| Element | Electron affinity (eV) |
|---|---|
| lithium | 0.62 |
| beryllium | unbound |
| boron | 0.28 |
| carbon | 1.26 |